Compound; Symmetry; Case; Functional; Remark; Result; measured
Sr2Sn; Pnma; V on Sr's site, site 4c at 0.15 0.25 0.57; r²SCAN with HSE06 band edges; -; "(+/0) donor level above the valence band 0.09 eV; donor ionization energy (+/0) 0.50 eV; acceptor ionization energy (0/-) 0.58 eV; (0/-) acceptor level below the conduction band 0.02 eV"; -
AgAs3O8(001) surface; #12; outermost layer half a layer of Ag, subsurface O, from the bulk band edges; DFT-r2SCAN; -; surface EA 4.92 eV; -
CuCo5Se8; F-43m; -; DFT-r2SCAN; metallic, and in good metals electrons carry most of the heat; "Pugh's ductility index (B/G) 2.23; longitudinal wave speed cL 4.82 km s⁻¹; transverse speed of sound 2.55 km s⁻¹; average acoustic velocity 2.85 km s⁻¹; Debye temperature TD 326 K; lower limit of lattice thermal conductivity 0.81 W/(m·K)"; -
rhombohedral Ni3Se2(10-10) surface; -; 8.6 Å film; DFT-r2SCAN; -; surface energy per unit area 0.95 J/m2; -
TaNbPd; #127; 1 + 1 superlattice; WC; -; "R(589 nm) 61.70 %; refractive index at a wavelength of 589 nm 3.180; refractive index at a wavelength of 193 nm 1.401; Im(ñ) at 193 nm 2.098"; -
ScPtCu4; F-43m; -; DFT-r2SCAN; -; "Bader partial charge averaged over Sc sites 1.66 e; Bader partial charge averaged over Pt sites -1.07 e; Bader partial charge averaged over Cu sites -0.15 e"; -
La4AuGaN; #63; -; DFT-r2SCAN; -; D(EF) with spin-orbit interaction 0.87 per eV per atom; -
CdSbO3; R3; -; DFT-r2SCAN; -; r2SCAN high-frequency relative permittivity 5.33; -
InTe; R3m; F on Te's site, site 3a at 0 0 0.49; DFT-HSE06; -; "(+/-) transition level above the valence band 0.40 eV; (+/-) transition level below the conduction band 0.61 eV"; -
Cd5S4Te; #160; -; DFT-HSE06; -; calculated VBM–CBM gap 0.65 eV; CdS0.8Te0.2 (alloy): optical gap = 2.0 eV (film, direct allowed transition, Tauc plot)
La2MoO6; I41/acd; electrons; r²SCAN + SOC; -; "thermoelectric power at 300 K and a carrier density of 1e+18 cm⁻³ -658 uV/K; thermoelectric power at 300 K and a carrier density of 1e+19 cm⁻³ -460 uV/K; thermoelectric power at 300 K and a carrier density of 1e+20 cm⁻³ -262 uV/K; thermoelectric power at 300 K and a carrier density of 1e+21 cm⁻³ -69 uV/K"; -
AuSbSe; #7; -; r²SCAN+rVV10; -; "mh at 12° to the (100) plane normal 0.29 mₑ; m*h,b 0.62 mₑ; hole band mass in a direction inclined at 12° to [001] 1.5 mₑ"; -
amorphous Hf50Al39Si11 oxide; -; -; r²SCAN+rVV10; a learned potential made the glass; "specific heat capacity in the harmonic approximation at 100 K 0.138 J g⁻¹ K⁻¹; specific heat capacity in the harmonic approximation at 150 K 0.215 J g⁻¹ K⁻¹; specific heat capacity in the harmonic approximation at 200 K 0.279 J g⁻¹ K⁻¹; specific heat capacity in the harmonic approximation at 250 K 0.331 J g⁻¹ K⁻¹; specific heat capacity in the harmonic approximation at 300 K 0.370 J g⁻¹ K⁻¹; specific heat capacity in the harmonic approximation at 400 K 0.424 J g⁻¹ K⁻¹"; -
LaMo2SbO9; #15; -; DFT-r2SCAN; -; "5s orbital population per Sb atom (occupied states) 1.5; centre of gravity of the occupied Sb 5s states with respect to the top of the valence band -5.65 eV; 5p orbital population per Sb atom (occupied states) 1.5; centre of gravity of the occupied Sb 5p states with respect to the top of the valence band -3.11 eV; 2p orbital population per O atom (occupied states) 4.8; centre of gravity of the occupied O 2p states with respect to the top of the valence band -2.51 eV"; -
NaPu(PO4)2; #12; -; DFT-r2SCAN; -; "distance to the convex hull 86 meV/atom; cohesive energy per atom 5.36 eV atom⁻¹; crystallographic density Dx 4.39 g/cm^3; spin-orbit-corrected formation energy per atom -2.574 eV atom⁻¹"; -
InScN2; P3m1; -; DFT-HSE06; -; calculated VBM–CBM gap 1.76 eV; -
Er2Cu(SO4)2(TeO3)2; #2; at 600 K; DFT-r2SCAN; -; "κL ∥ a (within one 100 nm grain) 1.4 W/(m·K); b-axis κph within one 100 nm crystallite 0.99 W/(m·K); lattice thermal conductivity along the c axis within a single 100 nm grain 1.0 W/(m·K)"; -
LiRhSe2; R-3m; -; DFT-HSE06; -; elastic-constant Debye temperature TD 268.8 K; -
Cs2ZrF6; #164; -; the RPA on formation and cohesion (on r²SCAN's orbitals); from hcp Zr; RPA-calculated E_form -3.60 eV atom⁻¹; -
Pd5Sn; C2/m; -; DFT-r2SCAN; -; "color coordinate L* 83; a* coordinate in CIELAB color space 0.00; CIELAB b* 4; C* 5"; -
InGa2AlSb3As; #1; -; AM05; doubtful: it includes the strain energy of another functional's geometry; mixing enthalpy with respect to Cm In3AlSb3As and Cm Ga3AlSb3As 5.084 meV/atom; -
Al2AsP; I-42d; -; DFT-HSE06; -; calculated VBM–CBM gap 2.14 eV; -
AuIn2Te; #166; -; r²SCAN+rVV10; -; resistivity × MFP, worst axis 14.6 ×10⁻¹⁶ Ω m²; -
KCrSn2Br8; #2; -; r²SCAN+U+rVV10 shifted to the HSE06 gap; -; "calculated energy difference ΔE (absorption onset minus band gap) 0.23 eV; direct absorption edge (α = 10 μm⁻¹) 3.33 eV; linear absorption coefficient (direct transitions, 589 nm) 0.00 per μm; ideal PCE at 0.5 μm absorber thickness (direct transitions only) 10.3 %"; -
alpha-LiMgP; -; -; DFT-HSE06; -; calculated VBM–CBM gap 2.15 eV; band gap = 2.3 eV (cubic MgAgAs type (C1b, half-Heusler), powder, 300 K, UV-Vis diffuse reflectance)
Ba3MgRh2O9; #194; -; DFT-r2SCAN; -; "rms thermal displacement of Ba atoms parallel to c at 298 K 0.090 Å; 298 K rms displacement ⟨u_⊥c²⟩^(1/2) of barium atoms 0.082 Å; rms thermal displacement of Mg atoms parallel to c at 298 K 0.073 Å; 298 K rms displacement ⟨u_⊥c²⟩^(1/2) of magnesium atoms 0.072 Å; rms thermal displacement of Rh atoms parallel to c at 298 K 0.060 Å; 298 K rms displacement ⟨u_⊥c²⟩^(1/2) of rhodium atoms 0.060 Å"; -
hexagonal InGaO3(11-20) on tetragonal AlInAs2(100) [zincblende (110)]; -; -; r²SCAN+rVV10; -; "work of separation 1.86 J/m2; shortest interatomic distance across the interface 1.71 Å; interface dipole -0.869 eV"; -
Y2AgAl8; P4/mmm; -; DFT-r2SCAN; -; "unscreened Drude plasma energy 4.79 eV; lowest unscreened intraband plasma energy over electric-field directions 3.28 eV; lowest-energy plasmon 14.57 eV; solar absorptance of an opaque sample 38 %; visible light transmittance of a 10 nm film 14 %; width of the hyperbolic frequency range 0.00 eV"; -
Zr3C2As2; #166; -; DFT-PBEsol; -; "crystallographic density Dx 6.90 g/cm^3; E_compound − E_competing phases 185 meV/atom; N(EF) 0.24 per eV per atom"; -
Cr3GeN; #113; j: 0.35, double counting: fixed, kelvin: 600; PBEsol+DMFT at 600 K with J = 0.35 eV and a fixed double counting, paramagnetic; -; "DMFT-calculated electronic gap of the paramagnet 0.0 eV; DMFT quasiparticle mass enhancement m*/mb 1.40; γ per formula unit (DMFT) 21.3 mJ/(mol K²); largest long-lived local moment along one axis in paramagnetic DMFT 0.30 μ_B; largest equal-time local moment along one axis in DMFT 1.84 μ_B"; -
LiGaAs; #164; temperature: 300; Boltzmann equation in PET-MAD, on a structure that the potential relaxed and DFT didn't; -; "average κL at 300 K (MLIP, BTE) 8.79 W/(m·K); largest principal value of the lattice thermal conductivity tensor at 300 K (machine learning interatomic potential, phonon BTE) 8.86 W/(m·K); smallest eigenvalue of κ_lat (ML potential, phonon BTE, T = 300 K) 8.64 W/(m·K); ratio of maximum to minimum directional lattice thermal conductivity at 300 K from the Boltzmann transport equation with a machine learning interatomic potential 1.02; average isotopically pure lattice thermal conductivity at 300 K (BTE, machine-learning potential) 8.85 W/(m·K); phonon ⟨Γ/ω⟩ at 300 K (MLIP, BTE) 1.69 %"; -
K2CdO2; #60; -; DFT-r2SCAN; -; "second-order elastic constant C11 60.2 GPa; second-order elastic constant C12 35.6 GPa; second-order elastic constant C13 31.9 GPa; second-order elastic constant C22 65.2 GPa; second-order elastic constant C23 34.4 GPa; second-order elastic constant C33 99.3 GPa"; -